DFT results

Calculations on Zr4Co7Ga6 (Im-3m) with r2SCAN yield an energy above the hull (EAH) of 59 meV/atom, an atomization energy per atom of 4.68 eV/atom, a total DOS at the Fermi energy of 0.55 per eV per atom, a γ_band of 21.9 mJ/(mol K²) and a crystal density of 7.98 g cm⁻³.
Calculations on YSc2In2N5 (C2/m) with PBEsol yield a softest optical mode frequency at q = 0 (negative if unstable) of 114.6 cm-1, an average linear thermal expansion coefficient at room temperature of 9.495 ppm/K, a Gruneisen gamma at room temperature of 1.939, a C_P(T = 300 K) of 206.2 J/(mol K) and a S(298.15 K) of 208.3 J/(mol K).
With r2SCAN, we obtain for Dy3BeCrS7 (P63) a heat capacity at 50 K and constant volume of 62 J/(mol K), a heat capacity at 100 K and constant volume of 146 J/(mol K), a heat capacity at 200 K and constant volume of 234 J/(mol K), a heat capacity at 298 K and constant volume of 265 J/(mol K), a heat capacity at 600 K and constant volume of 290 J/(mol K) and a heat capacity at 1000 K and constant volume of 296 J/(mol K).
Measurements on GeO2 (hexagonal, P3121) find a heat capacity of 52.1 J/(mol K). Measurements on GeO2 (tetragonal, P42/mnm) find a standard entropy of 39.71 J/(mol K) (298 K). With harmonic phonons in HSE06 (as a correction to r2SCAN's), we obtain for alpha-PbO2-type GeO2 (element: Ge) an ω_upper/ω_lower of the lowest phonon gap (HSE06, 1 if none) of 1.02, a ZPE (HSE06) of 85.7 meV/atom, a HSE06 vibrational entropy S_vib at 298 K of 38.7 J/(mol K), a heat capacity at 298 K in the harmonic approximation (HSE06) of 50.1 J/(mol K), a Ge phonon band center from HSE06 of 289 cm-1 and a HSE06-calculated mean force constant of the germanium sublattice of 435 N/m.
Calculations on Pd6AuSb (P4/mmm) with r2SCAN yield an energy above the hull (EAH) of 11 meV/atom, an atomization energy per atom of 4.07 eV/atom, a total DOS at the Fermi energy of 0.69 per eV per atom, a γ_band of 13.04 mJ/(mol K²), a crystal density of 12.55 g cm⁻³ and a spin-orbit-corrected formation energy per atom of -0.253 eV/atom.
With r2SCAN, we obtain for EuPdCuP2 (I-4m2) an energy above the hull (EAH) of 0.0 meV/atom, an atomization energy per atom of 4.25 eV/atom, a total DOS at the Fermi energy of 0.37 per eV per atom, a γ_band of 4.30 mJ/(mol K²) and a crystal density of 7.72 g cm⁻³.
As measured, InSe (P63/mmc) has a heat capacity of 49.42 J/(mol K) (298.15 K, adiabatic calorimetry). As measured, InSe (phase not stated) has a linear thermal expansion coefficient of 16 10⁻⁶/K (in the basal plane, 300 K) and a standard entropy of 19.5 cal/(mol K) (298 K). With PET-OMAD-S (machine-learned potential), we obtain for InSe (Pnnm) a softest optical mode frequency at q = 0 (negative if unstable) of 32.34 cm-1, an average linear thermal expansion coefficient at room temperature of 2.920 ppm/K, a Gruneisen gamma at room temperature of 0.122, a C_P(T = 300 K) of 48.28 J/(mol K) and a S(298.15 K) of 85.58 J/(mol K).
With r2SCAN, we obtain for CaHf2N3 (Immm) an energy above the hull (EAH) of 197 meV/atom, an atomization energy per atom of 6.53 eV/atom, a total DOS at the Fermi energy of 0.32 per eV per atom, a γ_band of 4.56 mJ/(mol K²), a crystal density of 8.65 g cm⁻³ and a spin-orbit-corrected formation energy per atom of -1.663 eV/atom.
Calculations on a (100) thin film of TiPd2Sn (film thickness ca. 8 Å, Miller indices {110} referred to the underlying tetragonal lattice) with PBEsol+DMFT yield a Sommerfeld coefficient γ of 19.592 mJ/(mol K²).
Calculations on a-Se79Si15As6 with r2SCAN+rVV10 (remark: a learned potential made the glass) yield a vibrational entropy S_vib at room temperature of 4.81 k_B per atom and a phonon zero-point energy of 31.5 meV/atom.
Calculations on V4AgAuS8 (Cm) with PBEsol+DMFT yield a Sommerfeld coefficient γ of 37.18 mJ/(mol K²).
Calculations on SrMg4Pt (Pmma) with r2SCAN yield an energy above the hull (EAH) of 8 meV/atom, an atomization energy per atom of 2.83 eV/atom, a total DOS at the Fermi energy of 0.52 per eV per atom, a γ_band of 7.32 mJ/(mol K²), a crystal density of 4.25 g cm⁻³ and a spin-orbit-corrected formation energy per atom of -0.435 eV/atom.
Calculations on Sr3Si2As4 (C2/c) with r2SCAN+rVV10 yield a heat capacity at 50 K and constant volume of 73.8 J/(mol K), a heat capacity at 100 K and constant volume of 143.1 J/(mol K), a heat capacity at 200 K and constant volume of 192.6 J/(mol K), a heat capacity at 298 K and constant volume of 207.9 J/(mol K), a heat capacity at 600 K and constant volume of 219.6 J/(mol K) and a heat capacity at 1000 K and constant volume of 223.2 J/(mol K).
With r2SCAN, we obtain for YScP2 (R-3m) a softest optical mode frequency at q = 0 (negative if unstable) of 161.4 cm-1, an average linear thermal expansion coefficient at room temperature of 9.013 ppm/K, a linear thermal expansion coefficient perpendicular to the c axis at room temperature of 9.144 ppm/K, a linear thermal expansivity along c at room temperature of 8.751 ppm/K, a Gruneisen gamma at room temperature of 1.436 and a C_P(T = 300 K) of 91.24 J/(mol K).
Calculations on VFe2AlB4 (Pmmm) with r2SCAN yield an energy above the hull (EAH) of 3 meV/atom, an atomization energy per atom of 5.78 eV/atom, a total DOS at the Fermi energy of 0.21 per eV per atom, a γ_band of 4.00 mJ/(mol K²) and a crystal density of 5.63 g cm⁻³.
With r2SCAN, we obtain for TaMnFeGa (F-43m) an energy above the hull (EAH) of 107 meV/atom, an atomization energy per atom of 4.79 eV/atom, a total DOS at the Fermi energy of 0.30 per eV per atom, a γ_band of 2.80 mJ/(mol K²), a crystal density of 10.58 g cm⁻³ and a spin-orbit-corrected formation energy per atom of -0.116 eV/atom.